With PET-OMAD-S+D3(BJ) (machine-learned potential), we obtain for InGaAlSb3 (space group C222_1, orthorhombic) a θD from elastic constants of 226.4 K.
Calculations on Y3SbS2 (space group Immm, orthorhombic) with DFT-PBEsol yield a θD from elastic constants of 341.0 K.
Calculations on Al4C2SSe (space group I-4, tetragonal) with DFT-PBEsol yield a θD from elastic constants of 589.2 K.
Calculations on In3Al2P5 (space group Imm2) with PET-MAD-S 1.6+D3(BJ) (machine-learned potential) yield a θD from elastic constants of 351.5 K.
With DFT-PBEsol, we obtain for ZnInAlS4 (space group I-4) a θD from elastic constants of 301.7 K.
With DFT-PBEsol, we obtain for Cd2Hg2ZnS5 (space group Imm2) a θD from elastic constants of 209.0 K.
With DFT-PBEsol, we obtain for Mg2ZrO4 (space group Imma, orthorhombic) a θD from elastic constants of 599.0 K.
Calculations on Ga3AlAs2Sb2 (space group Cmm2, orthorhombic) with PET-OMAD-S (machine-learned potential) yield a θD from elastic constants of 282.9 K.
Calculations on Zr2Si3C5 (space group Imm2, orthorhombic) with DFT-PBEsol yield a θD from elastic constants of 726.0 K.
With DFT-PBEsol, we obtain for Sr2LaTaSe6 (space group R-3, rhombohedral) a θD from elastic constants of 205.2 K.
Calculations on Mg2AuNi (space group P4/mmm, tetragonal) with DFT-PBEsol yield a θD from elastic constants of 252.6 K.
Calculations on ZnSiN2 (space group R3m) with rev-vdW-DF2 yield a θD from elastic constants of 662.5 K.
With SevenNet-l3i5 (machine-learned potential), we obtain for Mg3CdZr4Zn4 (space group I4mm, tetragonal) (remark: doubtful: it relaxed to a cell whose proportions differ from the given one's by over 8%) a θD from elastic constants of 211.6 K.
Calculations on Mg2Zn2SeTe3 (space group P-4m2, tetragonal) with DFT (LDA) yield a θD from elastic constants of 209.2 K.
With DFT-PBEsol, we obtain for SrPbSeO6 (space group P312, trigonal) a θD from elastic constants of 351.2 K.
Calculations on Sr3SnSe4 (space group Pm-3m) with PET-OMAD-S (machine-learned potential) yield a θD from elastic constants of 246.4 K.
With WC, we obtain for Li3CuCl4 (space group R3m, rhombohedral) a θD from elastic constants of 212.4 K.
With DFT-PBEsol, we obtain for Zr2In (space group C2/m, monoclinic) a θD from elastic constants of 230.0 K.
Calculations on InGa4Sb5 (space group Imm2, orthorhombic) with PET-OMat-S (machine-learned potential) yield a θD from elastic constants of 226.2 K.
Calculations on PdGe (space group Cmcm) with DFT-r2SCAN yield a θD from elastic constants of 225.1 K. In the lab, PdGe (orthorhombic MnP-type, Pnma) shows a Debye temperature of 299 K (ceramic, calorimetric, low-temperature specific heat fit below 6 K).
Calculations on La2FeRuAl6 (space group P4/mmm, tetragonal) (1/1 superlattice) with DFT-PBEsol yield a θD from elastic constants of 430.0 K.
Calculations on IrPt5 (space group C2/m, monoclinic) (P = 16 GPa) with DFT-r2SCAN yield a θD from elastic constants of 299.5 K.
Calculations on CoPdB2 (space group P21/c) (2 + 2 superlattice) with DFT-r2SCAN yield a θD from elastic constants of 457.5 K.
Calculations on LiH2OCl (space group Pmma, orthorhombic) with DFT-PBEsol yield a θD from elastic constants of 439.3 K.
Calculations on Li4AgCl5 (space group R3m) with DFT-PBEsol yield a θD from elastic constants of 197.2 K.
Calculations on Li3Nb2VCo3Al3 (space group Imm2) with optPBE-vdW yield a θD from elastic constants of 560.8 K.
With DFT-PBEsol, we obtain for TaAg2 (space group Immm) a θD from elastic constants of 258.8 K.
With DFT-PBEsol, we obtain for Nb6Mo5Al (space group Immm, orthorhombic) a θD from elastic constants of 392.1 K.
With DFT-PBEsol, we obtain for Ba2SrMn2O8 (space group R-3m, rhombohedral) a θD from elastic constants of 341.2 K.
With DFT-r2SCAN, we obtain for CdHgS2 (space group P4/mmm, tetragonal) a θD from elastic constants of 229.9 K.
With GAM, we obtain for D022 WNi3 a θD from elastic constants of 433.8 K.
Calculations on NaRhS2 (space group R3m, rhombohedral) with DFT-r2SCAN yield a θD from elastic constants of 341.1 K.